We ran r2SCAN+SOC on Ba₃OS₂ in C2/c and found that its valence spin splitting is 0.00 meV, its valence spin splitting coefficient α is 0.00 eV Å, its conduction spin splitting is 0.00 meV and its conduction spin splitting coefficient α is 0.00 eV Å.

When thallium bismuth telluride in R3m (temperature: 300, bands: hse06, carriers: holes, doping: 19) is calculated with strained cells' stresses (r2SCAN+rVV10), the longitudinal modulus, as AMSET was given it is 55 GPa.

When a CuAl (112̄) [C2/m]/indium bismuthide (102) [P4/nmm] stack is calculated with r2SCAN+rVV10, the work of separation is 1.38 J/m² and the shortest distance across is 2.60 Å.

We ran r2SCAN on niobium carbide in P6₃/mmc and found that its shear modulus is 175 GPa, its Young's modulus is 442 GPa, its Poisson ratio is 0.26, its density is 7.75 g/cm³, its hydrostatic bulk modulus is 311 GPa and its universal anisotropy index is 0.09. In experiments on NbC (B1, Fm-3m), the shear modulus is 188 GPa (300 K). In experiments on NbC (Fm-3m), the Young's modulus is 488 GPa (room-temperature experiment of Brown et al. 1966) and the bulk modulus is 307 GPa (initial value from lattice parameter compression, shock-based marker pressure scale, high-pressure X-ray diffraction). In experiments on NbC (fcc, Fm-3m), the Poisson's ratio is 0.21 and the density is 7.84 g/cm³ (from lattice parameter).

When a-SiYAlMgON (27.4 at.% Si, 4.1 at.% Y, 3.7 at.% Al, 2.2 at.% Mg, 50 at.% O and 12.5 at.% N) is calculated with r2SCAN+rVV10 (remark: a learned potential made the glass; this method failed its lab check; its conductivities tend to be low), the Allen-Feldman thermal conductivity at 300 K is 0.983 W/(m K) and the thermal diffusivity at 300 K is 0.482 mm²/s.

When FeO₈W₂Y in P1̄ is calculated with r2SCAN+U, the electron mass (along [1−10]) is 3.5 m_e, the electron mass (at 7° from [110]) is 4.2 m_e and the electron mass (normal to the ab plane) is 39 m_e.

When a (013) slab of DyIS in Pmmn (I-terminated, with Dy, I, S, S and Dy beneath) is calculated with r2SCAN+rVV10, the outer atoms move out from slab middle (I) is 0.05 Å.

We ran r2SCAN+rVV10 with HSE06 band edges on lead zirconate (001) [Pbam] covered by AlInP₂ (100) [P4̄m2] [zincblende (110)] and found that its valence offset (film less substrate) is 2.32 eV and its conduction offset (film less substrate) is 0.97 eV.

We ran r2SCAN on BHf₂Pd₂Rh₄ in I4/mmm and found that its permittivity at 633 nm (ε1) is 14 and its permittivity at 633 nm (ε2) is 30.

When Cl₂F₂Tc in Immm is calculated with r2SCAN+rVV10, the electron density of states mass is 11 m_e, the effective density of conduction states at 300 K is 9.2e+20 per cm³, the distance to the next conduction band of its spin is 0.00 eV, the hole mass is 2.6 m_e, the hole density of states mass is 2.4 m_e and the effective density of valence states at 300 K is 9.2e+19 per cm³.

When wolframite-type nickel molybdate is calculated with r2SCAN+U, the distance to the next valence band of its spin is 0.00 eV.

When Na₃Nd₂PmTe₆ in C2/m is calculated with r2SCAN+rVV10 (remark: 4f levels left out), the energy above hull is 0.0 meV/atom, the density is 5.37 g/cm³ and the formation energy with spin-orbit coupling is -1.566 eV/atom.

When the titanium diboride/Ga₂AsP (110) interface is calculated with r2SCAN with HSE06 band edges (remark: this method failed a lab check: a barrier's change between two contacts on one III–V crystal; this method failed a lab check: a barrier's change between two nitrides or other such compounds on Si or Ge), the electron barrier is 0.89 eV and the hole barrier is 0.91 eV.

When Cl₆KRb₂Tl in R3̄ is calculated with LDA, the formation energy is -1.66 eV per atom.

We ran HISS on Cu₃Ir₄Pb₂ in P3̄m1 and found that its calculated band gap is 0.00 eV.

We ran r2SCAN on La₄Sc in I4/mmm and found that its site moments (Sc) is 0.77 μB.

We ran r2SCAN on CrMn₄Nb₅ in P4/mmm and found that its bulk modulus is 218 GPa.

When copper germanate in P2₁/c is calculated with r2SCAN+U, the formation energy is -1.41 eV per atom.

We ran PBEsol on a neutral Cu vacancy (next to 7 Au, 4 Cu and 1 Pt) in PtAu5Cu6 in Immm (36-atom cell, from the pure elements) and found that its formation energy is 0.74 eV.

When HfTa2W3 in Cmm2 is calculated with r2SCAN, the volume is 17.4 Å³ per atom.

When NbS in P3m1 is calculated with OFR2, the density of states within about 0.4 eV of the Fermi level is 0.609 states/eV per atom.

We ran r2SCAN on AgAsCa in P6₃mc and found that its calculated smallest direct gap is 0.487 eV.

We ran r2SCAN on Ge₂ScZn₂ in Cmcm and found that its energy of the cheapest swap of two unlike atoms is 1.09 eV.

We ran r2SCAN+rVV10 on AmAt3 in R-3 and found that its magnetisation is 0.38 T and its spin polarisation at Fermi level is 100 %.